{"formula": "SnAgK2Cl8", "sg": "P-1", "xc": "r2SCAN+rVV10", "zz component of the Sn electric-field-gradient tensor in its principal axis system [×10²¹ V/m²]": 6.66, "tin electric field gradient (EFG) asymmetry parameter": 0.30}
{"formula": "TaNaRbCl6", "sg": "P-31c", "xc": "r2SCAN+rVV10", "zz component of the Cl electric-field-gradient tensor in its principal axis system [×10²¹ V/m²]": 9.26, "chlorine electric field gradient (EFG) asymmetry parameter": 0.44, "size of the Cl NMR quadrupolar coupling CQ [MHz]": 18.3, "position of the highest-frequency peak in the chlorine NQR spectrum [MHz]": 9.43}
{"formula": "GaAgMg", "sg": "P-62m", "xc": "DFT (r2SCAN)", "zz component of the Mg electric-field-gradient tensor in its principal axis system [×10²¹ V/m²]": -0.18, "magnesium electric field gradient (EFG) asymmetry parameter": 0.99, "size of the Mg NMR quadrupolar coupling CQ [MHz]": 0.869, "position of the highest-frequency peak in the magnesium NQR spectrum [MHz]": 0.230, "zz component of the Ga electric-field-gradient tensor in its principal axis system [×10²¹ V/m²]": 5.19, "gallium electric field gradient (EFG) asymmetry parameter": 0.36}
{"formula": "RuCoFe2P2", "sg": "Pmc21", "xc": "DFT (r2SCAN)", "zz component of the Co electric-field-gradient tensor in its principal axis system [×10²¹ V/m²]": -1.01, "cobalt electric field gradient (EFG) asymmetry parameter": 0.97, "size of the Co NMR quadrupolar coupling CQ [MHz]": 10.3, "position of the highest-frequency peak in the cobalt NQR spectrum [MHz]": 1.98, "zz component of the Ru electric-field-gradient tensor in its principal axis system [×10²¹ V/m²]": 5.08, "ruthenium electric field gradient (EFG) asymmetry parameter": 0.60}
{"formula": "Fr3MoF8", "sg": "I-42m", "xc": "r2SCAN+U", "zz component of the Mo electric-field-gradient tensor in its principal axis system [×10²¹ V/m²]": 12.0, "molybdenum electric field gradient (EFG) asymmetry parameter": 0.00, "size of the Mo NMR quadrupolar coupling CQ [MHz]": 6.40, "position of the highest-frequency peak in the molybdenum NQR spectrum [MHz]": 1.92}
{"formula": "K2RuBr4Cl2", "sg": "C2/m", "xc": "r2SCAN+rVV10", "zz component of the Cl electric-field-gradient tensor in its principal axis system [×10²¹ V/m²]": 15.5, "chlorine electric field gradient (EFG) asymmetry parameter": 0.03, "size of the Cl NMR quadrupolar coupling CQ [MHz]": 30.7, "position of the highest-frequency peak in the chlorine NQR spectrum [MHz]": 15.3}
{"formula": "h-BN", "sg": "P63/mmc", "experiment": "quadrupole coupling = 2.922 MHz (for B, for ¹¹B, at room temperature, by nuclear quadrupole resonance, on a flake about 30 nm thick)", "xc": "r2SCAN+rVV10", "zz component of the B electric-field-gradient tensor in its principal axis system [×10²¹ V/m²]": 2.95, "boron electric field gradient (EFG) asymmetry parameter": 0.00, "size of the B NMR quadrupolar coupling CQ [MHz]": 2.90, "position of the highest-frequency peak in the boron NQR spectrum [MHz]": 1.45, "zz component of the N electric-field-gradient tensor in its principal axis system [×10²¹ V/m²]": -0.30, "nitrogen electric field gradient (EFG) asymmetry parameter": 0.00}
{"formula": "SrNi4Si6", "sg": "I-42m", "xc": "DFT (r2SCAN)", "zz component of the Sr electric-field-gradient tensor in its principal axis system [×10²¹ V/m²]": 8.00, "strontium electric field gradient (EFG) asymmetry parameter": 0.00, "size of the Sr NMR quadrupolar coupling CQ [MHz]": 59.0, "position of the highest-frequency peak in the strontium NQR spectrum [MHz]": 9.83, "zz component of the Ni electric-field-gradient tensor in its principal axis system [×10²¹ V/m²]": -1.65, "nickel electric field gradient (EFG) asymmetry parameter": 0.95}
{"formula": "BaYAlSe4", "sg": "P21/m", "xc": "r2SCAN+rVV10", "zz component of the Ba electric-field-gradient tensor in its principal axis system [×10²¹ V/m²]": -6.68, "barium electric field gradient (EFG) asymmetry parameter": 0.11, "size of the Ba NMR quadrupolar coupling CQ [MHz]": 38.1, "position of the highest-frequency peak in the barium NQR spectrum [MHz]": 19.1, "zz component of the Y electric-field-gradient tensor in its principal axis system [×10²¹ V/m²]": 6.45, "yttrium electric field gradient (EFG) asymmetry parameter": 0.92}
{"formula": "BiZn2La5", "sg": "I4/mcm", "xc": "DFT (r2SCAN)", "zz component of the Zn electric-field-gradient tensor in its principal axis system [×10²¹ V/m²]": -3.46, "size of the Zn NMR quadrupolar coupling CQ [MHz]": 10.2, "position of the highest-frequency peak in the zinc NQR spectrum [MHz]": 2.85, "zz component of the Bi electric-field-gradient tensor in its principal axis system [×10²¹ V/m²]": -33.0, "bismuth electric field gradient (EFG) asymmetry parameter": 0.00}
{"formula": "Ga2CrMo5", "sg": "P-4m2", "xc": "DFT (r2SCAN)", "zz component of the Cr electric-field-gradient tensor in its principal axis system [×10²¹ V/m²]": 1.88, "chromium electric field gradient (EFG) asymmetry parameter": 0.00, "size of the Cr NMR quadrupolar coupling CQ [MHz]": 6.83, "position of the highest-frequency peak in the chromium NQR spectrum [MHz]": 3.42, "zz component of the Ga electric-field-gradient tensor in its principal axis system [×10²¹ V/m²]": 1.40, "gallium electric field gradient (EFG) asymmetry parameter": 0.34}
{"formula": "AgSrP", "sg": "P-6m2", "xc": "DFT (r2SCAN)", "zz component of the P electric-field-gradient tensor in its principal axis system [×10²¹ V/m²]": -3.97, "phosphorus electric field gradient (EFG) asymmetry parameter": 0.00}
{"formula": "RuCoYb2O6", "sg": "P-1", "xc": "r2SCAN+U", "zz component of the Co electric-field-gradient tensor in its principal axis system [×10²¹ V/m²]": 9.33, "cobalt electric field gradient (EFG) asymmetry parameter": 0.71, "size of the Co NMR quadrupolar coupling CQ [MHz]": 94.7, "position of the highest-frequency peak in the cobalt NQR spectrum [MHz]": 19.2, "zz component of the Ru electric-field-gradient tensor in its principal axis system [×10²¹ V/m²]": -2.47, "ruthenium electric field gradient (EFG) asymmetry parameter": 0.90}
{"formula": "In3Pt2PdY3", "sg": "P-62m", "xc": "DFT (r2SCAN)", "zz component of the In electric-field-gradient tensor in its principal axis system [×10²¹ V/m²]": -5.30, "indium electric field gradient (EFG) asymmetry parameter": 0.51, "size of the In NMR quadrupolar coupling CQ [MHz]": 99.0, "position of the highest-frequency peak in the indium NQR spectrum [MHz]": 16.1}
{"formula": "SnPtNd", "sg": "Pnma", "xc": "DFT (r2SCAN)", "zz component of the Sn electric-field-gradient tensor in its principal axis system [×10²¹ V/m²]": 9.42, "tin electric field gradient (EFG) asymmetry parameter": 0.11}
{"formula": "In2MgCaCl6", "sg": "R-3", "xc": "r2SCAN+rVV10", "zz component of the Cl electric-field-gradient tensor in its principal axis system [×10²¹ V/m²]": 4.46, "chlorine electric field gradient (EFG) asymmetry parameter": 0.10, "size of the Cl NMR quadrupolar coupling CQ [MHz]": 8.82, "position of the highest-frequency peak in the chlorine NQR spectrum [MHz]": 4.42}
{"formula": "ScPO4·2H2O", "sg": "P21/c", "xc": "DFT (r2SCAN)", "zz component of the Sc electric-field-gradient tensor in its principal axis system [×10²¹ V/m²]": 0.93, "scandium electric field gradient (EFG) asymmetry parameter": 0.88, "size of the Sc NMR quadrupolar coupling CQ [MHz]": 4.96, "position of the highest-frequency peak in the scandium NQR spectrum [MHz]": 0.975, "zz component of the P electric-field-gradient tensor in its principal axis system [×10²¹ V/m²]": 0.31, "phosphorus electric field gradient (EFG) asymmetry parameter": 0.74}
{"formula": "AlGaAu2Ba", "sg": "P4/nmm", "xc": "DFT (r2SCAN)", "zz component of the Ba electric-field-gradient tensor in its principal axis system [×10²¹ V/m²]": 2.54, "barium electric field gradient (EFG) asymmetry parameter": 0.00, "size of the Ba NMR quadrupolar coupling CQ [MHz]": 14.5, "position of the highest-frequency peak in the barium NQR spectrum [MHz]": 7.25, "zz component of the Ga electric-field-gradient tensor in its principal axis system [×10²¹ V/m²]": -2.20, "gallium electric field gradient (EFG) asymmetry parameter": 0.00}
{"formula": "GaIr3Hf3Ge2", "sg": "P-62m", "xc": "DFT (r2SCAN)", "zz component of the Ga electric-field-gradient tensor in its principal axis system [×10²¹ V/m²]": -7.90, "gallium electric field gradient (EFG) asymmetry parameter": 0.00}
{"formula": "MnGdSbO6", "sg": "P312", "xc": "r2SCAN+U", "zz component of the Gd electric-field-gradient tensor in its principal axis system [×10²¹ V/m²]": -9.35, "gadolinium electric field gradient (EFG) asymmetry parameter": 0.01, "size of the Gd NMR quadrupolar coupling CQ [MHz]": 287, "position of the highest-frequency peak in the gadolinium NQR spectrum [MHz]": 144, "zz component of the Mn electric-field-gradient tensor in its principal axis system [×10²¹ V/m²]": 0.35, "manganese electric field gradient (EFG) asymmetry parameter": 0.09}
{"formula": "CuRb5P2", "sg": "R-3m", "xc": "r2SCAN+rVV10", "zz component of the Cu electric-field-gradient tensor in its principal axis system [×10²¹ V/m²]": -10.8, "copper electric field gradient (EFG) asymmetry parameter": 0.00, "size of the Cu NMR quadrupolar coupling CQ [MHz]": 57.5, "position of the highest-frequency peak in the copper NQR spectrum [MHz]": 28.8, "zz component of the P electric-field-gradient tensor in its principal axis system [×10²¹ V/m²]": -0.69, "phosphorus electric field gradient (EFG) asymmetry parameter": 0.00}
{"formula": "C13H19ClO4", "sg": "P21", "xc": "r2SCAN+rVV10", "zz component of the Cl electric-field-gradient tensor in its principal axis system [×10²¹ V/m²]": 34.5, "chlorine electric field gradient (EFG) asymmetry parameter": 0.03, "size of the Cl NMR quadrupolar coupling CQ [MHz]": 68.2, "position of the highest-frequency peak in the chlorine NQR spectrum [MHz]": 34.1}
{"formula": "Ga3Ni4MgLa2", "sg": "P-4m2", "xc": "DFT (r2SCAN)", "zz component of the La electric-field-gradient tensor in its principal axis system [×10²¹ V/m²]": -4.38, "lanthanum electric field gradient (EFG) asymmetry parameter": 0.48, "size of the La NMR quadrupolar coupling CQ [MHz]": 21.8, "position of the highest-frequency peak in the lanthanum NQR spectrum [MHz]": 4.56, "zz component of the Mg electric-field-gradient tensor in its principal axis system [×10²¹ V/m²]": 0.38, "magnesium electric field gradient (EFG) asymmetry parameter": 0.00}
{"formula": "HfAg2F6", "sg": "P21/c", "xc": "DFT (r2SCAN)", "zz component of the Ag electric-field-gradient tensor in its principal axis system [×10²¹ V/m²]": 3.28, "silver electric field gradient (EFG) asymmetry parameter": 0.70, "zz component of the Hf electric-field-gradient tensor in its principal axis system [×10²¹ V/m²]": 7.68, "hafnium electric field gradient (EFG) asymmetry parameter": 0.36, "size of the Hf NMR quadrupolar coupling CQ [MHz]": 625, "position of the highest-frequency peak in the hafnium NQR spectrum [MHz]": 132}
{"formula": "C18H14BrN3O2S", "sg": "P-1", "xc": "r2SCAN+rVV10", "zz component of the S electric-field-gradient tensor in its principal axis system [×10²¹ V/m²]": 16.2, "sulfur electric field gradient (EFG) asymmetry parameter": 0.72, "size of the S NMR quadrupolar coupling CQ [MHz]": 27.1, "position of the highest-frequency peak in the sulfur NQR spectrum [MHz]": 14.7, "zz component of the Br electric-field-gradient tensor in its principal axis system [×10²¹ V/m²]": 71.9, "bromine electric field gradient (EFG) asymmetry parameter": 0.07}
{"formula": "Sr2Ge2Bi", "sg": "Cmmm", "xc": "r2SCAN+rVV10", "zz component of the Sr electric-field-gradient tensor in its principal axis system [×10²¹ V/m²]": -2.10, "strontium electric field gradient (EFG) asymmetry parameter": 0.81, "size of the Sr NMR quadrupolar coupling CQ [MHz]": 15.5, "position of the highest-frequency peak in the strontium NQR spectrum [MHz]": 2.44, "zz component of the Ge electric-field-gradient tensor in its principal axis system [×10²¹ V/m²]": -11.1, "germanium electric field gradient (EFG) asymmetry parameter": 0.01}
{"formula": "InSr2IO6", "sg": "C2/m", "xc": "DFT (r2SCAN)", "zz component of the Sr electric-field-gradient tensor in its principal axis system [×10²¹ V/m²]": -5.34, "strontium electric field gradient (EFG) asymmetry parameter": 0.50, "size of the Sr NMR quadrupolar coupling CQ [MHz]": 39.4, "position of the highest-frequency peak in the strontium NQR spectrum [MHz]": 6.43, "zz component of the In electric-field-gradient tensor in its principal axis system [×10²¹ V/m²]": -1.56, "indium electric field gradient (EFG) asymmetry parameter": 0.02}
{"formula": "NpY3Cs4Se8", "sg": "R-3m", "xc": "r2SCAN+rVV10", "zz component of the Y electric-field-gradient tensor in its principal axis system [×10²¹ V/m²]": 1.59, "yttrium electric field gradient (EFG) asymmetry parameter": 0.17}
{"formula": "YKP2Se6", "sg": "P212121", "xc": "r2SCAN+rVV10", "zz component of the K electric-field-gradient tensor in its principal axis system [×10²¹ V/m²]": -1.04, "potassium electric field gradient (EFG) asymmetry parameter": 0.21, "size of the K NMR quadrupolar coupling CQ [MHz]": 1.52, "position of the highest-frequency peak in the potassium NQR spectrum [MHz]": 0.765, "zz component of the Y electric-field-gradient tensor in its principal axis system [×10²¹ V/m²]": 2.33, "yttrium electric field gradient (EFG) asymmetry parameter": 0.56}
{"formula": "TaCr2B6", "sg": "P6/mmm", "xc": "DFT (r2SCAN)", "zz component of the Ta electric-field-gradient tensor in its principal axis system [×10²¹ V/m²]": 9.09, "tantalum electric field gradient (EFG) asymmetry parameter": 0.00, "size of the Ta NMR quadrupolar coupling CQ [MHz]": 697, "position of the highest-frequency peak in the tantalum NQR spectrum [MHz]": 149, "zz component of the Cr electric-field-gradient tensor in its principal axis system [×10²¹ V/m²]": 1.58, "chromium electric field gradient (EFG) asymmetry parameter": 0.00}
{"formula": "Pd8GeAs2", "sg": "C2/m", "xc": "DFT (r2SCAN)", "zz component of the Ge electric-field-gradient tensor in its principal axis system [×10²¹ V/m²]": 6.40, "germanium electric field gradient (EFG) asymmetry parameter": 0.45, "size of the Ge NMR quadrupolar coupling CQ [MHz]": 30.3, "position of the highest-frequency peak in the germanium NQR spectrum [MHz]": 4.97, "zz component of the As electric-field-gradient tensor in its principal axis system [×10²¹ V/m²]": 3.23, "arsenic electric field gradient (EFG) asymmetry parameter": 0.82}
{"formula": "Nb4ScTe8", "sg": "P63/mmc", "xc": "r2SCAN+rVV10", "zz component of the Sc electric-field-gradient tensor in its principal axis system [×10²¹ V/m²]": -2.29, "scandium electric field gradient (EFG) asymmetry parameter": 0.00, "size of the Sc NMR quadrupolar coupling CQ [MHz]": 12.2, "position of the highest-frequency peak in the scandium NQR spectrum [MHz]": 2.61}